{"compound": "orthorhombic InAcO₃", "space_group": "Pnma, orthorhombic", "method": "r2SCAN meta-GGA", "density [g/cm³]": 8.79, "energy above competing phases [meV/atom]": -63, "cohesive energy [eV/atom]": 5.68}
{"compound": "triclinic Ag₅Li₇S₆", "space_group": "P1, triclinic", "method": "r2SCAN+rVV10", "density [g/cm³]": 4.18, "cohesive energy [eV/atom]": 3.44}
{"compound": "magnesium-doped GaSe with a dopant concentration of 10^17 cm⁻³, grown at 650 °C and anion share 1", "method": "VASP (PBEsol)", "log10 of the holes per cm³": 16.94, "log10 of the compensating charge per cm³": 15.24}
{"compound": "alpha-GaN", "method": "PET-OMAD-S (machine-learned potential)", "volume [Å³/atom]": 11.4, "measured": "volume 11.52 Å³/atom (diffraction)"}
{"compound": "cubic CdV₃N", "space_group": "Pm3̄m, cubic", "system": "on the lattice of Ni3CdN", "method": "DFT (PBEsol)", "bulk modulus [GPa]": 362}
{"compound": "orthorhombic CrGaMgS₄", "space_group": "Imma, orthorhombic", "method": "r2SCAN meta-GGA", "volume [Å³/atom]": 18.7}
{"compound": "cubic InTl₃Cl₄", "space_group": "Im3̄m, cubic", "method": "r2SCAN+rVV10", "density [g/cm³]": 6.64, "energy above competing phases [meV/atom]": 25, "cohesive energy [eV/atom]": 3.02}
{"compound": "monoclinic ZnNa₂SiO₄", "space_group": "Pc, monoclinic", "method": "HSE06 hybrid DFT", "computed least direct gap [eV]": 5.37}
{"compound": "triclinic ZnHg₃Br₄", "space_group": "P1̄, triclinic", "method": "r2SCAN+D4", "density [g/cm³]": 6.85, "energy above competing phases [meV/atom]": 24}
{"compound": "orthorhombic MnThSi₂", "space_group": "Cmcm, orthorhombic", "method": "r2SCAN meta-GGA", "density [g/cm³]": 7.64, "cohesive energy [eV/atom]": 5.25, "states at Fermi level [per eV per atom]": 0.572}
{"compound": "ZrOsH6", "space_group": "R-3m", "system": "element: H", "method": "a learned potential, harmonic, on a structure that the potential relaxed and DFT didn't", "lowest optical phonon at Γ (negative if imaginary) by a learned potential [cm⁻¹]": 44, "highest phonon at Γ without the LO shift by a learned potential [cm⁻¹]": 2128, "lowest phonon among the waves that double the cell (negative if imaginary) by a learned potential [cm⁻¹]": 57, "most imaginary phonon (negative, or 0 if there is none) by a learned potential [cm⁻¹]": 0, "top of the phonon spectrum by a learned potential [cm⁻¹]": 2130, "mean phonon frequency by a learned potential [cm⁻¹]": 880}
{"compound": "rhombohedral V₂NbB₆", "space_group": "R3̄m, rhombohedral", "method": "DFT (PBE)", "formation energy [eV/atom]": -0.71}
{"compound": "hexagonal V₂MgB₆", "space_group": "P6/mmm, hexagonal", "method": "DFT (PBE)", "density [g/cm³]": 4.18, "cohesive energy [eV/atom]": 6.07, "states at Fermi level [per eV per atom]": 0.38}
{"compound": "monoclinic Cd₄SbI₅", "space_group": "Cm, monoclinic", "method": "HSE06 hybrid DFT", "computed band gap [eV]": 2.34}
{"compound": "orthorhombic BaF₂", "space_group": "Pnma, orthorhombic", "method": "GW (G0W0@r2SCAN)", "computed band gap [eV]": 10.93, "measured": "BaF2 (cubic fluorite, Fm-3m): band gap 11.0 eV"}
{"compound": "cubic SnNiMg", "space_group": "F4̄3m, cubic", "method": "r2SCAN, for the best-conducting or the mean polarisation", "energy of the lowest plasmon for the best-conducting or the mean polarisation [eV]": 14.35}
{"compound": "cubic perovskite PbRbI₃", "method": "r2SCAN+rVV10", "magnetic moment [μB/atom]": 0.00}
{"compound": "hexagonal BiPtH", "space_group": "P6̄m2, hexagonal", "method": "r2SCAN+rVV10", "magnetic moment [μB/atom]": 0.00}
{"compound": "orthorhombic SrRbBr₃", "space_group": "Pnma, orthorhombic", "method": "DFT (PBE)", "computed band gap [eV]": 4.17}
{"compound": "orthorhombic VNbSi", "space_group": "Pnma, orthorhombic", "method": "r2SCAN meta-GGA", "shear modulus [GPa]": 124, "Young's modulus [GPa]": 311}
{"compound": "rhombohedral VCrO₃", "space_group": "R3̄, rhombohedral", "system": "double counting: following, kelvin: 600", "method": "PBEsol+DMFT at 600 K", "magnetic ions' share of the states at the poorer edge of that gap [%]": 83}
{"compound": "tetragonal CsBr₂F", "space_group": "P4/nmm, tetragonal", "method": "r2SCAN+rVV10", "density [g/cm³]": 4.02, "energy above competing phases [meV/atom]": -6, "cohesive energy [eV/atom]": 2.67}
{"compound": "α-quartz SiO₂", "system": "+3% biaxial strain in the (0001) plane, other dimensions held", "method": "PET-MAD-S 1.6 (machine-learned potential)", "energy relative to the unstrained cell [meV/atom]": 6.449, "mean in-plane stress, positive in tension [GPa]": 2.404}
{"compound": "monoclinic Rb₂Na₃N₁₅", "space_group": "C2/m, monoclinic", "method": "r2SCAN meta-GGA", "magnetic moment [μB/atom]": 0.00}